DFT results

DFT-r2SCAN gives yttrium bismuth scandium oxide (YBi₂ScO₆) [R3] a calculated band gap of 3.55 eV.
HISS+SOC gives Lu₂SiO₅ [I4₁/amd] a calculated band gap of 5.84 eV. Experiment gives Lu2SiO5 (C2/c) an optical gap of 6.6 eV (8 K).
DFT-HSE06 predicts that ZnMnSi₂O₆ [C2/c] has a calculated band gap of 3.94 eV.
DFT-HSE06 predicts that LuSbS [I4/mmm] has a calculated band gap of 0.00 eV.
DFT-HSE06 predicts that KBaYB₆O₁₂ [R3] has a calculated band gap of 7.05 eV.
CAM-B3LYP predicts that ScTlGeBr₆ [P312] has a calculated band gap of 6.39 eV.
DFT-HSE06 predicts that Mg6SnAl [P4/mmm] has a calculated band gap of 0.00 eV.
M11 predicts that yttrium indium scandium nitride (YIn₂ScN₄) [Pm] has a calculated band gap of 7.10 eV.
DFT-HSE06 gives calcium manganese antimonide (Ca₂MnSb₂) [Cmc2₁] a calculated band gap of 1.11 eV.
DFT-HSE06 gives YNiF6 [P-1] a calculated band gap of 2.99 eV.
DFT-HSE06 gives LaYFe2CSi2 [Cm] (+2.4% uniaxial strain along [010], other dimensions held) a calculated band gap of 0.00 eV.
DFT-HSE06 predicts that barium tin oxide (BaSnO₃) [Pnma] has a calculated band gap of 4.01 eV. When BaSnO3 (perovskite, Pm-3m) is measured, the band gap is 3.1 eV.
DFT-r2SCAN gives YCoSn [Pnma] a calculated band gap of 0.00 eV.
LAK predicts that In₃O₄I [P4/mmm] has a calculated band gap of 0.61 eV.
evGW0@r²SCAN predicts that zinc manganese tin oxide (ZnMn₂SnO₆) [R3] (AFM, alternating (0001) planes) has a calculated band gap of 2.47 eV.
DFT-HSE06 gives nickel manganese telluride (NiMnTe₂) [P2₁/c] a calculated band gap of 0.00 eV.
DFT-HSE06 gives CsBrF₂ [Pnnm] (+1% biaxial strain parallel to (010)) a calculated band gap of 5.19 eV.
DFT-HSE06 gives magnesium zirconium nitride (Mg₄ZrN₄) [P1̄] a calculated band gap of 2.41 eV.
DFT-HSE06 gives NaLi2BO3 [Pmmn] a calculated band gap of 6.16 eV.
DFT-HSE06 gives Hf₂Pt₂SSe₇ [P3m1] (remark: doubtful) a calculated band gap of 0.21 eV.
DFT-HSE06 gives Ag2Cr3NbS8 [P2221] a calculated band gap of 0.68 eV.
DFT-HSE06 gives Mg2STe [I-42d] a calculated band gap of 3.35 eV.
DFT-HSE06 predicts that BaAu2SnSi [P4/nmm] has a calculated band gap of 0.00 eV.
DD-RSH-CAM gives S [C222₁] (+0.75% biaxial strain parallel to (001)) a calculated band gap of 3.52 eV. In the lab, unstrained S (orthorhombic, Fddd) shows a band gap of 2.6 eV.